{"compound": "SiC₀.₃₄N₀.₆₆ glass (density 2.938 g/cm³)", "method": "r²SCAN+rVV10", "remark": "a learned potential made the glass", "Young's modulus (Y) [GPa]": 269.824, "bond length averaged over all bonds [Å]": 1.871, "ΔE_form [eV atom⁻¹]": -0.521, "hydrostatic stress (compression positive) [GPa]": -5.377}
{"compound": "monoclinic As2Se3", "space_group": "P21/c", "method": "r²SCAN+rVV10", "volume [Å3/atom]": 26, "lab value": "volume = 25.93 Å³/atom (diffraction)"}
{"compound": "SrSF", "space_group": "Cmce", "system": "H interstitial (Hᵢ)", "method": "r²SCAN with HSE06 band edges", "no. of unpaired electrons for defect charge +1": 0.00, "no. of unpaired electrons for defect charge 0": 1, "no. of unpaired electrons for defect charge -1": 0.00}
{"compound": "AuIn", "space_group": "P63/mmc", "method": "r2SCAN", "product of resistivity and electron mean free path along the least favourable axis [×10⁻¹⁶ Ω m²]": 9.49}
{"compound": "Ca₅Pt₂Ge", "space_group": "I4/mcm", "method": "r2SCAN", "PDOS(EF) of calcium 3d orbitals per eV per atom of Ca": 0.39, "PDOS(EF) of platinum 5d orbitals per eV per atom of Pt": 0.11, "PDOS(EF) of germanium 4s orbitals per eV per atom of Ge": 0.031, "PDOS(EF) of germanium 4p orbitals per eV per atom of Ge": 0.65}
{"compound": "PuGa₂", "space_group": "P6/mmm", "method": "r2SCAN", "volumetric mass density [g/cm^3]": 9.67, "lab value": "density = 9.77 g/cm³ (AlB2 type, X-ray)"}
{"compound": "HfV₂C₂", "space_group": "R3̄m", "method": "PBEsol+DMFT", "largest lasting magnetic moment of any d shell in the paramagnetic regime [Bohr magnetons]": 0.160, "instantaneous d-shell moment (maximum over sites) [Bohr magnetons]": 1.755, "QP mass enhancement": 1.197}
{"compound": "GeSe", "space_group": "Pmn21", "method": "G0W0 from r²SCAN (with r²SCAN's spin-orbit coupling added)", "calculated G0W0+SOC direct band gap [eV]": 1.32, "calculated Eg,dir − Eg (G0W0+SOC) [eV]": 0.30}
{"compound": "2H-AgAlO₂", "method": "AM05", "remark": "doubtful", "hole eff. mass (directional harmonic avg.) [m_e]": 2.992}
{"compound": "Y₄InAl₂N₇", "space_group": "R3m", "method": "PET-MAD-S 1.6 (machine-learned potential)", "volume [Å3/atom]": 12}
{"compound": "(100)-oriented InAl₄Sb₅ surface", "space_group": "Imm2", "method": "RPBE", "DFT-RPBE adsorption energy E_ads of N [eV]": 0.64}
{"compound": "SrSbS₂F", "space_group": "P4/nmm", "method": "HSE06", "calculated electronic band gap [eV]": 0.5}
{"compound": "Cs2PdI2Br4", "space_group": "I4/mmm", "method": "r²SCAN+rVV10", "energy above the hull (EAH) [meV per atom]": 0.0, "cohesive energy (E_coh) [eV atom⁻¹]": 2.77, "volumetric mass density [g/cm^3]": 4.99, "formation energy with SOC [eV atom⁻¹]": -1.118}
{"compound": "Y₂MgSe₄", "space_group": "Fd3̄m", "method": "r²SCAN and r²SCAN+rVV10", "static k value": 12}
{"compound": "CsRbSiTeSeS", "space_group": "C2/m", "method": "r²SCAN+rVV10", "barycentre of the filled part of the S 3p band referenced to the valence band edge Ev [eV]": -3.25}
{"compound": "Cu2MnTiS4", "space_group": "I-42m", "method": "r2SCAN", "C11 [GPa]": 97.6, "C12 [GPa]": 70.9, "C13 [GPa]": 67.9, "C33 [GPa]": 97.7, "C44 [GPa]": 24.7, "C66 [GPa]": 30.9}